DFT results

According to r2SCAN+rVV10, Mn2HfS6 [P-3m1] has a computed band gap of 0.20 eV.
According to revM06, Ca4BiS2Br [I4/mmm] has a computed band gap of 3.35 eV.
At the HSE06@PBE level, Ba2CaWO6 [I4/m] shows a computed band gap of 4.71 eV. Experiment gives it a band gap of 3.6 eV (powder, diffuse reflectance).
At the HSE06 hybrid DFT level, Zr4SnN3 [P6_3/mmc] shows a computed band gap of 0.00 eV.
According to r2SCAN+rVV10, CsZnSbSe3 [P2_1/m] has a computed band gap of 1.61 eV.
According to GGA-PBEsol, In4NP3 [R3m] ((0001) biaxial strain, ε_∥ = +3%, ε_⊥ = 0) has a computed band gap of 0.00 eV.
At the OFR2 level, Cs2CaH4 [I4/mmm] shows a computed band gap of 3.15 eV.
At the HSE06 hybrid DFT level, ordered Rh2ZnSn0.5Si0.5 [P4/mmm] shows a computed band gap of 0.00 eV.
At the r2SCANh level, CsLaS2 [R3m] shows a computed band gap of 3.59 eV.
At the M06-SX level, KSnSb [P3m1] (in the RbSnSb lattice) shows a computed band gap of 0.59 eV. As measured, unstrained KSnSb (P63mc) has an optical gap of 0.54 eV (from a Tauc plot for an indirect gap, at an unstated temperature, by diffuse reflectance).
At the HSE06 hybrid DFT level, PbMn2OsO8 [Cmmm] shows a computed band gap of 0.00 eV.
According to HSE06 hybrid DFT, ordered Sr0.5Ca0.5O2 [C2/m] has a computed band gap of 4.90 eV.
According to HSE06 hybrid DFT, MnFeN2 [R3m] has a computed band gap of 0.00 eV.
At the HSE06 hybrid DFT level, SrCe3V4O16 [P-4m2] shows a computed band gap of 0.00 eV.
At the HISS level, RuCu3Al3 [R3m] (uniaxially strained by -1% along [11-20]) shows a computed band gap of 0.00 eV.
According to r2SCAN meta-GGA, BaCdCu4O6 [Pmm2] has a computed band gap of 0.00 eV.
According to r2SCAN meta-GGA, VNiC [P4/nmm] has a computed band gap of 0.00 eV.
According to r2SCAN+rVV10, Ge4Te9 [Pca2_1] has a computed band gap of 0.73 eV.
At the HSE06 hybrid DFT level, Cd6MnO8 [Fm-3m] shows a computed band gap of 1.70 eV.
According to HSE06 hybrid DFT, RbPtPaS3 [Cmcm] has a computed band gap of 1.42 eV.
At the HSE06 hybrid DFT level, Tl2PbBr2F2 [I4/mmm] shows a computed band gap of 3.40 eV.
According to HSE06 hybrid DFT, Bi2NiO6 [P4_2/mnm] has a computed band gap of 0.78 eV.
According to r2SCAN meta-GGA, Cu2UO2(PO4)2 [C2/m] has a computed band gap of 1.76 eV.
According to r2SCAN meta-GGA, Al3TiO5N [P1] has a computed band gap of 3.28 eV.